Computed values

- Y2Se3 (yttrium(III) selenide) (Fddd, no. 70), Ca-for-Y substitution, site 16g at 0.12 0.12 0.38, in the growth that favours it most: r²SCAN+rVV10 with HSE06 band edges formation energy with Fermi level at valence band top (charge +1) 2.18 eV, formation energy with Fermi level at valence band top (charge 0) 1.50 eV, formation energy with Fermi level at valence band top (charge -1) 1.54 eV
- δ-tungsten mononitride, Y-for-W substitution, 1 in 18: PBEsol density of states within about 0.4 eV of the Fermi level 0.479 states/eV per atom
- CdInPSe (R3m, no. 160), C-for-P substitution: HSE06 transition level above valence band (0/-1) 0.05 eV, transition level below conduction band (0/-1) 1.31 eV
- CaSb (P63/mmc): r²SCAN+rVV10 states at Fermi level with spin-orbit coupling 0.30 per eV per atom
- YNbS4 (C2/c, no. 15): r2SCAN volume 21.7 Å³ per atom
- C16H4I4N4 (P-1), at 1.5 GPa: HSE06+D3(BJ) calculated band gap 1.78 eV
- CaGa2Se4 (calcium selenogallate) (I422, no. 97), F-for-Se substitution, in the growth that favours it most: r²SCAN+rVV10 with HSE06 band edges (remark: further charges may be stable) formation energy with Fermi level at valence band top (charge +1) 0.54 eV, formation energy with Fermi level at valence band top (charge 0) 2.16 eV, formation energy with Fermi level at valence band top (charge -1) 3.73 eV
- Cs2SrNiF6 (Fm-3m, no. 225): r²SCAN+U energy above hull 12 meV/atom, density 4.98 g/cm³
- BaMn2Sb2 (I4/mmm, no. 139), +3% uniaxial strain along [100]: PBEsol (remark: not the ground state) calculated band gap 0.00 eV; vs experiment: unstrained BaMn2Sb2 (tetragonal ThCr2Si2-type, I4/mmm): band gap = 0.41 eV (four-probe electrical resistivity)
- Ti3ZnC (Pm-3m, no. 221): r2SCAN calculated band gap 0.00 eV
- zinc-blende magnesium selenide (F-43m, no. 216): LDA (remark: without LO-TO splitting) highest zone-center phonon 280 cm⁻¹
- KF(100)/Ba2ZrS4(001) stack: r²SCAN+rVV10 with HSE06 band edges valence offset (film less substrate) -4.28 eV, conduction offset (film less substrate) 2.76 eV